Calculated properties

| compound | space group | case | method | remark | result | measured |
|---|---|---|---|---|---|---|
| La2Cu2Au3 | C2/m | at 3 gigapascals | r2SCAN meta-GGA | - | optical reflectance for 589 nm light 54.15 %; refractive index at 589 nm 2.631; k at 589 nm 3.125; refractive index at 193 nm 1.359; k at 193 nm 1.953 | - |
| Ga3Al3N5P | Pmm2 | -1.5% uniaxial strain along [010] | DFT (PBEsol) | - | optical reflectance for 589 nm light 18.36 %; refractive index at 589 nm 2.495; k at 589 nm 0.102; refractive index at 193 nm 2.479; k at 193 nm 1.921 | - |
| α-Ga2O3 | - | [11-20]–[1-100] shear strain: +4.5% | HSE06+BSE | - | optical reflectance for 589 nm light 12.56 %; refractive index at 589 nm 2.098 | Ga2O3 (R-3c): refractive index = 2.01 (film, 269 nm, at 633 nm, spectroscopic ellipsometry) |
| alpha-WB | I41/amd | - | TM | - | optical reflectance for 589 nm light 62.89 %; refractive index at 589 nm 3.738; k at 589 nm 4.225; refractive index at 193 nm 2.195; k at 193 nm 2.608 | - |
| YO2 | P42/mnm | - | DFT (PBEsol) | - | optical reflectance for 589 nm light 59.72 %; refractive index at 589 nm 0.381; k at 589 nm 1.369; refractive index at 193 nm 2.436; k at 193 nm 0.191 | - |
| AlB2-type NbB2 | P6/mmm | [11-20]–[0001] shear strain: +3% | DFT (PBEsol) | - | optical reflectance for 589 nm light 67.99 %; refractive index at 589 nm 2.020; k at 589 nm 4.015; refractive index at 193 nm 2.458; k at 193 nm 2.058 | - |
| beta′-TaRu | - | - | TM | - | optical reflectance for 589 nm light 50.56 %; refractive index at 589 nm 4.160; k at 589 nm 2.651; refractive index at 193 nm 1.295; k at 193 nm 3.206 | - |
| MgGaB4 | Immm | - | DFT (PBEsol) | - | optical reflectance for 589 nm light 66.49 %; refractive index at 589 nm 2.244; k at 589 nm 4.033; refractive index at 193 nm 2.332; k at 193 nm 2.407 | - |
| Mg4CuGa | I422 | at 8 gigapascals | r2SCAN meta-GGA | - | optical reflectance for 589 nm light 77.84 %; refractive index at 589 nm 1.919; k at 589 nm 5.111; refractive index at 193 nm 0.400; k at 193 nm 1.771 | - |
| HfTa4W5 | P4/mmm | - | v2-sregTM | - | optical reflectance for 589 nm light 48.77 %; refractive index at 589 nm 2.779; k at 589 nm 2.724; refractive index at 193 nm 1.315; k at 193 nm 3.277 | - |
| CaMoO3 | I4/mcm | - | DFT (PBEsol) | - | optical reflectance for 589 nm light 60.47 %; refractive index at 589 nm 0.333; k at 589 nm 1.262; refractive index at 193 nm 2.144; k at 193 nm 0.440 | - |
| BaLuCuAlO5 | P4mm | - | r2SCAN meta-GGA | - | optical reflectance for 589 nm light 6.412 %; refractive index at 589 nm 1.658; k at 589 nm 0.146; refractive index at 193 nm 2.332; k at 193 nm 0.444 | - |
| NbV2C | Cmcm | - | r2SCAN meta-GGA | doubtful: two programs disagree under PBEsol | optical reflectance for 589 nm light 53.56 %; k at 589 nm 3.076 | - |
| orthorhombic IrSi | - | - | r2SCAN meta-GGA | - | optical reflectance for 589 nm light 35.84 %; refractive index at 589 nm 3.651; k at 589 nm 1.062; refractive index at 193 nm 2.721; k at 193 nm 2.117 | - |
| HfTiP | P-62m | uniaxial strain ε = -0.5% along [11-20] | DFT (PBEsol) | - | optical reflectance for 589 nm light 59.12 %; refractive index at 589 nm 2.796; k at 589 nm 3.599; refractive index at 193 nm 2.142; k at 193 nm 2.108 | - |
| HfZr2Pt3Al3 | Amm2 | - | rMGGAC | doubtful: the cells may differ in a second way, such as a distortion that only some of them made, so their differences needn't come from the stated change | optical reflectance for 589 nm light 53.16 %; refractive index at 589 nm 3.395; k at 589 nm 3.111; refractive index at 193 nm 1.812; k at 193 nm 2.078 | - |
| Zr2Al3 | Fdd2 | - | DFT (PBEsol) | - | optical reflectance for 589 nm light 51.70 %; refractive index at 589 nm 3.472; k at 589 nm 2.959; refractive index at 193 nm 1.443; k at 193 nm 2.803 | - |